First-principles data

## Rh<sub>2</sub>Ge<sub>3</sub> [C2/m, no. 12]
r²SCAN results
4d-projected local density of states at the Fermi level per eV per rhodium atom: 0.36
4s-projected local density of states at the Fermi level per eV per germanium atom: 0.035
4p-projected local density of states at the Fermi level per eV per germanium atom: 0.27

## Ag<sub>2</sub>GeSeS<sub>2</sub> [Cmc2<sub>1</sub>, no. 36]
r²SCAN results
upper limit of the phonon spectrum: 429 cm^-1
highest zone-center longitudinal optical phonon frequency: 427 cm^-1
mean phonon frequency: 161 cm^-1
equivalent Debye temperature for the first phonon frequency moment: 308 K
width of the largest phonon bandgap: 104 cm^-1
ZPE: 29.9 meV per atom

## orthorhombic InVO<sub>4</sub>, at a pressure of 5 GPa
PET-MAD-S 1.6+D3(BJ) (machine-learned potential) results
cell volume per atom: 12.6 A^3/atom
experiment: InVO4 (Cmcm) at ambient pressure: volume = 13.53 Å³/atom (diffraction)

## wolframite-type GaNbO<sub>4</sub>
r²SCAN results
m<sub>e</sub>*: 1.20 m_e

## C<sub>6</sub>H<sub>8</sub>Cl<sub>2</sub>N<sub>2</sub>O<sub>2</sub>Zn [Pc, no. 7]
HSE06 results
calculated energy gap: 5.84 eV

## GaAsO<sub>3</sub> [R3m, no. 160]
r²SCAN+D3(BJ)-ATM results
lowest optical phonon frequency at Γ (imaginary shown as negative): 218.1 cm^-1
average high-frequency dielectric constant: 3.840
n<sub>avg</sub> (long-wavelength limit, mean over directions): 1.960
birefringence n<sub>∥</sub> − n<sub>⊥</sub> relative to the optic axis: -0.059

## B<sub>2</sub>H<sub>6</sub> [P2<sub>1</sub>/c, no. 14]
r²SCAN+rVV10 results
m<sub>e</sub>*: 2.00 m_e

## PtCoO<sub>2</sub>(0001) (R-3m) contact on SrTe(100) (Fm-3m)
r²SCAN+rVV10 with HSE06 band edges results
remark: this method failed a lab check: a barrier's change between two metals on one substrate
E<sub>c</sub> − E<sub>F</sub> at the interface: 0.468 eV
E<sub>F</sub> − E<sub>v</sub> at the interface: 1.73 eV

## YIn(BO<sub>3</sub>)<sub>2</sub> [R-3, no. 148]
r²SCANh results
E<sub>form</sub>: -2.84 eV/atom

## Mg<sub>2</sub>V<sub>2</sub>IBr<sub>7</sub> [Cm, no. 8]
r²SCAN+D3(BJ) results
remark: not the ground state; doubtful
m<sub>e</sub>*: 2.66 m_e

## Hf<sub>3</sub>Ru<sub>4</sub>Ge [Pmmm, no. 47]
r²SCAN results
reflectance at 450 nm: 49 %
reflectance at 550 nm: 48 %
reflectance at 633 nm: 49 %
reflectance at 650 nm: 49 %

## C<sub>6</sub>H<sub>10</sub>Cl<sub>2</sub>CuN<sub>14</sub> [P2<sub>1</sub>/c, no. 14]
HSE06 results
max abs(m) in Cu atomic spheres: 0.70 Bohr magnetons

## CaLaZn4 [Immm]
r²SCAN results
resistivity × MFP, worst axis: 17.9 ×10⁻¹⁶ Ω m²

## amorphous In36Zn36Ge28 oxide
r²SCAN+rVV10 results
remark: a learned potential made the glass
mass density ρ<sub>m</sub>: 5.785 g/cm^3
tensile modulus: 91.834 GPa
mean coordination of the cations: 4.821
bond length averaged over all bonds: 2.009 Å
energy of formation: -1.723 eV/atom

## FrGdCdTe<sub>3</sub> [Cmcm, no. 63]
r²SCAN+rVV10 results
ΔE to next VB (same spin): 0.02 eV

## Au<sub>2</sub>ZnSn [P2<sub>1</sub>/m, no. 11]
r²SCAN results
width of the hyperbolic frequency range: 0.00 eV
mean imaginary part of the interband dielectric function from 800 to 2500 nm: 60